First-principles data

Compound	Space group	System	Method	Remark	Result	observed
amorphous In₄₀O₆₀	-	O interstitial	HSE	this method missed its lab check; a learned potential made the glass; only 3 of 6 sites gave a value	standard deviation of the vertical -1 → 0 trap level above the valence band edge, taken over sites 0.03 eV	-
potassium palladium fluoride (K₂PdF₆)	P3̄m1	neutral Pd interstitial, supercell size: 27 atoms, reference: pure elements	GGA-PBEsol	-	defect formation enthalpy ΔHf 2.2 eV	-
cesium thallium neptunium iodide (CsTl₂NpI₈)	P1̄	-	r²SCAN+U	-	Vzz(Cs) -1.78 ×10²¹ V/m²; quadrupole asymmetry parameter for cesium 0.83; absolute value of eQV_zz/h at the cesium nucleus 0.147 MHz; highest ν_NQR(Cs) 0.029 MHz; Vzz(Tl) -7.21 ×10²¹ V/m²; quadrupole asymmetry parameter for thallium 0.42	-
4H-SiC	-	Ga on the C site, on the 2b lattice site, (x, y, z) = (1/3, 2/3, 0.44)	r²SCAN with HSE06 band edges	further charges may be stable	(+3/+2) thermodynamic transition level above the valence band edge 0.13 eV; (+3/+2) thermodynamic transition level below the conduction band edge 3.01 eV; (+2/+1) thermodynamic transition level above the valence band edge 0.73 eV; (+2/+1) thermodynamic transition level below the conduction band edge 2.42 eV; (+1/0) thermodynamic transition level above the valence band edge 1.32 eV; (+1/0) thermodynamic transition level below the conduction band edge 1.82 eV	-
NaBi₄Mg₂O₄F₉	Cmc2₁	-	HSE	-	atomic volume 13 Å3/atom	-
magnesium iron oxide (Mg₆FeO₈)	Fm3̄m	-	r²SCAN+U	-	dNN(Fe–O) 1.91 Å; dNN(Mg–O) 2.09 Å	-
zinc-blende AlN	-	-	r²SCAN shifted to the HSE06 gap	-	refractive index n (λ → ∞) 2.01; high-frequency dielectric constant 4.03; refractive index at a wavelength of 589 nm 2.04; Abbe number 42; direct optical absorption onset E_onset at 1 μm⁻¹ 5.56 eV; calculated absorption onset relative to the band gap 1.01 eV	electronic permittivity 4.2 (zinc blende); AlN (P63mc): refractive index 2.15 (at 413.3 nm)
La₆Pd₃ZnSn₂ intermetallic	Amm2	-	r²SCAN	-	formation energy per atom -0.7 eV atom⁻¹	-
monoclinic Cu₂SiS₃	Cc	at a pressure of 10 GPa	r²SCAN0	-	calculated Eg^dir 3.641 eV	Cu2SiS3 (Cc) at ambient pressure: band gap 2.56 eV (powder)
In₀.₃₇₅Ga₀.₆₂₅As₀.₃₇₅P₀.₆₂₅/Al₀.₄₃₇₅Ga₀.₅₆₂₅As, strained to GaAs (001)	-	-	HSE06+SOC	-	conduction band offset of Al₀.₄₃₇₅Ga₀.₅₆₂₅As with respect to In₀.₃₇₅Ga₀.₆₂₅As₀.₃₇₅P₀.₆₂₅ 0.351 eV; valence band offset of In₀.₃₇₅Ga₀.₆₂₅As₀.₃₇₅P₀.₆₂₅ with respect to Al₀.₄₃₇₅Ga₀.₅₆₂₅As 0.005 eV; calculated band gap of In₀.₃₇₅Ga₀.₆₂₅As₀.₃₇₅P₀.₆₂₅ 1.560 eV; calculated band gap of Al₀.₄₃₇₅Ga₀.₅₆₂₅As 1.916 eV	-
cesium lithium plutonium bromide (CsLiPuBr₅)	C2/c	-	r²SCAN+U	-	5p-projected electron count per Cs site in the occupied bands 6.0; band center ε_5p − E_VBM of occupied Cs states -7.26 eV; 6d-projected electron count per Pu site in the occupied bands 1.8; 5f-projected electron count per Pu site in the occupied bands 5.2; band center ε_5f − E_VBM of occupied Pu states -0.66 eV; 4p-projected electron count per Br site in the occupied bands 5.5	-
KSbF₅	Cm	-	r²SCAN	-	E_hull 39 meV atom⁻¹; energy of cohesion 3.84 eV atom⁻¹; density ρ 3.47 g/cm3; spin-orbit-corrected formation energy per atom -2.716 eV atom⁻¹	-